First-principles data

PBEsol+D3(BJ) predicts that Cd3Hg2Se5 (cadmium mercury selenide) in R3m, No. 160 (biaxially strained by -0.5% in the (10-10) plane) has a volume of 28.2 Å³ per atom.

r2SCAN+rVV10 gives Hf2TaNbS8 (hafnium tantalum niobium sulfide) in P3m1, No. 156 a volume of 20.9 Å³ per atom.

SevenNet-0 (machine-learned potential) gives LiLa2CuO2S2 in P-4m2, No. 115 a volume of 17.3 Å³ per atom.

PBEsol predicts that Cu3SbTe4 in Pmm2, No. 25 (Amm2 ordering) has a volume of 27.3 Å³ per atom.

r2SCAN+rVV10 predicts that Rb2RhNp2S6 in C2/m has a volume of 27.1 Å³ per atom.

r²SCAN gives Zr4Ru3PtGe4 (zirconium ruthenium platinum germanide) in Pm, No. 6 a volume of 16.9 Å³ per atom.

optPBE-vdW gives Mg3Cu6Al2Ga in C2/m a volume of 14.5 Å³ per atom.

PBEsol gives intermetallic Ti4Co3Cu in Pmmm, No. 47 a volume of 13.0 Å³ per atom.

r2SCAN+D3(BJ)-ATM predicts that CeSnO4 in P4/mmm (-1.5% biaxial strain in the (001) plane) has a volume of 11.9 Å³ per atom.

HSE06 gives intermetallic MgIr2Ga in P4/mmm, No. 123 (biaxially strained by +0.75% in the (100) plane) a volume of 14.1 Å³ per atom.

vdW-DF-cx gives ScInGa2N4 (scandium indium gallium nitride) in I-4, No. 82 a volume of 13.1 Å³ per atom.

r²SCAN gives Co3PtGa4 in P4/mmm a volume of 12.5 Å³ per atom.

HSE06 gives MgHg3Te4 (magnesium mercury telluride) in P-43m, No. 215 a volume of 34.9 Å³ per atom.

RPBE gives K3Ta2AsS11 in Cc, No. 9 (remark: it relaxed far from the starting structure) a volume of 31.7 Å³ per atom. When it is measured, the volume is 24.22 Å³/atom (100 K, diffraction).

r²SCAN predicts that Cs4Pt2S2TeSe in Cm has a volume of 32.5 Å³ per atom.

r2SCAN+rVV10 gives C2H9N5O7 in P-1 a volume of 8.1 Å³ per atom. Experiment gives it a volume of 8.56 Å³/atom (173 K, diffraction).

PBEsol gives Fr2CuAgO4 (francium copper silver oxide) in Amm2, No. 38 (+3% strain applied along the [100] axis) a volume of 24.0 Å³ per atom.

r2SCAN+rVV10 gives PoSe in P1 a volume of 31.0 Å³ per atom.

r²SCAN predicts that MnRhSi (manganese rhodium silicide) in Pnma, No. 62 has a volume of 13.9 Å³ per atom.

r²SCAN predicts that TiTa2O6 (titanium tantalum oxide) in C2/m, No. 12 has a volume of 11.5 Å³ per atom.

r²SCAN gives Sr3OS2 in P-3m1, No. 164 a volume of 23.8 Å³ per atom.

revPBE predicts that OsGe2 in C2/m has a volume of 16.3 Å³ per atom.

r²SCAN predicts that intermetallic RhGa in P213, No. 198 has a volume of 14.0 Å³ per atom. In experiments on RhGa (Pm-3m), the volume is 13.55 Å³/atom (diffraction).

r2SCAN+rVV10 predicts that Bi2IrSe5 (bismuth iridium selenide) in P-3, No. 147 (NM calculation) has a volume of 27.4 Å³ per atom.

r²SCAN gives intermetallic Au2Cu in I4/mmm, No. 139 a volume of 15.6 Å³ per atom.

optPBE-vdW gives Sn3TeSe5 in R3 (+1.5% biaxial strain in the (0001) plane) a volume of 29.2 Å³ per atom.

r²SCAN predicts that intermetallic La3Mg3IrPt2 in P-62m, No. 189 has a volume of 23.3 Å³ per atom.

r2SCAN+D3 gives GdCd4O(BO3)3 in Cm a volume of 11.9 Å³ per atom. Experiment gives it a volume of 12.04 Å³/atom (293 K, diffraction).

MACE-MPA-0 (machine-learned potential) predicts that Hf2NbVO8F2 in Cm, No. 8 (external pressure of 4 GPa) has a volume of 13.9 Å³ per atom.

r2SCAN+SOC predicts that intermetallic BaAgAuGa2 in Imm2, No. 44 has a volume of 23.1 Å³ per atom.

HSE06 gives intermetallic Ag8Al in I4/mmm, No. 139 a volume of 17.4 Å³ per atom.

SevenNet-l3i5 (machine-learned potential) gives IrRhSi2 (iridium rhodium silicide) in P21/m, No. 11 (biaxially strained by -0.5% in the (010) plane) a volume of 14.2 Å³ per atom.